compound	space group	case	method	remark	result	experiment
Bi2ClI	C2/m	-	r2SCAN+rVV10	-	mass density 6.73 g/cm^3; energy relative to the most stable decomposition products 20 meV/atom; cohesive energy of the solid 2.52 eV/atom	-
AgLuTe2	P-42_1m	-	HISS	-	calculated bandgap energy Eg from HISS 1.66 eV; calculated smallest vertical gap relative to the band gap Eg, both from HISS 0.03 eV	-
Cu(OH)F	Pc	-	r2SCAN+rVV10	-	largest site-resolved magnetic moment 0.67 Bohr magnetons; μ_0M_s 0.00 T; energy change from FM to the most stable non-FM ordering -36.9 meV per magnetic atom	-
Ti3AlC	Pm-3m	-	PBE	-	lowest zone-centre optic mode frequency (negative when imaginary) 222.1 1/cm	-
LaLuAg2Pb2	P3m1	(0001) surface	r2SCAN	-	adsorption energy of intact CH4 (r²SCAN) -0.18 eV	-
CrMnRbTe2	I-4m2	-	r2SCAN	-	mass density 4.93 g/cm^3; energy relative to the most stable decomposition products 14 meV/atom; cohesive energy of the solid 3.16 eV/atom	-
rock-salt FNa	-	ε_biax = +1% in the (001) plane	PBEsol	-	cell volume per atom 12.7 Å³ per atom	unstrained FNa (Fm-3m): volume 12.44 Å³/atom (303 K, diffraction)
Cs2GeCl6	Fm-3m	-	HSE06@PBE	-	calculated lowest direct bandgap 3.517 eV	-
ZnSiN2	R-3m	-1% biaxial strain in the (11-20) plane	PBEsol	-	longitudinal sound velocity vl (polycrystalline) 8.722 km/s; S-wave velocity of the polycrystalline material 4.816 km/s; Debye temperature from elastic constants 786.0 K	-
CsF6Nb	Fm-3m	-	GW (G₀W₀@r2SCAN)	-	calculated bandgap energy 10.73 eV	-
CdO2Zn	P3m1	ε_biax = -2.25% in the (0001) plane	PBE	-	cell volume per atom 14.1 Å³ per atom	-
Ga2LiZn	P4/mmm	-	PBEsol	-	resistivity ρ at 300 K 6.5 micro-ohm cm	-
CsK2CoF6	P-1	-	r2SCAN+U	-	mass density 3.69 g/cm^3; energy relative to the most stable decomposition products 7 meV/atom	-
Na2PdSb	F-43m	-	PBEsol with the coupling to phonons	-	Sommerfeld constant γ 7.33 mJ/(mol K²)	-
B1 NZr	-	-	r2SCAN	-	VRH Poisson's ratio 0.251; longitudinal sound velocity vl (polycrystalline) 8.091 km/s; S-wave velocity of the polycrystalline material 4.666 km/s; Debye temperature from elastic constants 672.6 K	Poisson's ratio 0.22 (sound velocity), Debye temperature 515 K (calorimetric)
HfO8Si2Zr	I-4m2	-	PBE	-	cell volume per atom 11.1 Å³ per atom	-
B2 AgSc	Pm-3m	-	optB86b-vdW	-	density of states within about 0.2 eV of the Fermi energy 0.845 states/eV per atom; Fermi-surface average of vF 4.365 10⁵ m/s; direction-averaged ωp 4.870 eV; direction-averaged ρλ 10.60 10⁻¹⁶ Ω m²	-
NbVO5	Pmn21	-	PBE	-	lowest zone-centre optic mode frequency (negative when imaginary) 40.32 1/cm; relative permittivity εr (electronic contribution, averaged over directions) 5.385; n_avg (long-wavelength limit, mean over directions) 2.321	-
As2BGa	I-42d	-	r2SCAN	-	total magnetic moment per atom 0.00 μB/atom	-
BaAuSb	P63/mmc	-	PBEsol	without LO-TO splitting	highest phonon wavenumber at q = 0 (without LO–TO splitting) 142 1/cm	-
CaIrGe2	Immm	-	r2SCAN, from the Fermi surface	-	mean plasma frequency 3.27 eV	-
Br6RbVW	P2_1/m	-	r2SCAN+U+rVV10	-	formation energy per atom -1.13 eV/atom	-
shandite-type Ni3S2Tl2	-	-	PET-OMat, quasi-harmonic to first order (on a structure that the potential relaxed and DFT didn't)	-	mean linear thermal expansivity at 300 K calculated with a machine-learned force field (MLFF) 27.5 ×10⁻⁶ K⁻¹; axial thermal expansivity along a at T = 300 K using a machine-learned force field 13.0 ×10⁻⁶ K⁻¹; coefficient of thermal expansion in the b direction at 300 K calculated with a machine learning interatomic potential 13.0 ×10⁻⁶ K⁻¹; linear thermal expansion coefficient αc at 300 K calculated with a machine learning interatomic potential 56.4 ×10⁻⁶ K⁻¹	-
LiO4Ti3	Pm-3m	-	r2SCAN	-	cell volume per atom 9.3 Å³ per atom	-
SiSn	P-6m2	ε_biax = +0.75% in the (0001) plane	MS2	-	E_strained − E_unstrained 1.471 meV/atom; mean in-plane normal stress in the tension-positive convention 1.159 GPa	-
Ti2Nb7S	Amm2	-	r2SCAN, from the Fermi surface	-	mean plasma frequency 4.83 eV	-
AsCuLi2	F-43m	-	PBE	-	mass density 4.71 g/cm^3; cohesive energy of the solid 2.91 eV/atom	-
CrO8Se2Tl	P-3	-	r2SCAN+rVV10	-	mass density 5.19 g/cm^3; energy relative to the most stable decomposition products 5 meV/atom; cohesive energy of the solid 4.01 eV/atom	-
FeLiO2	P2_1	-	r2SCAN+U	-	mass density 3.42 g/cm^3	FeLiO2 (cubic, Fm-3m): density 4.368 g/cm³ (single crystal)
Ag3Cl4Li	Pm-3m	-	PBEsol	-	mass density 4.976 g/cm^3; mean nearest-neighbor separation 2.701 Å; a-axis lattice constant 5.402 Å; average distance from Ag to its 6 nearest neighbors 2.701 Å; average distance from Li to its 6 nearest neighbors 2.701 Å	-
Ba2PdZrO6	Fm-3m	-	r2SCAN	-	εs 24.2	-
VBr3	R-3	sheet, 2 layers	optB88-vdW	-	cleaving energy 0.37 J/m2	-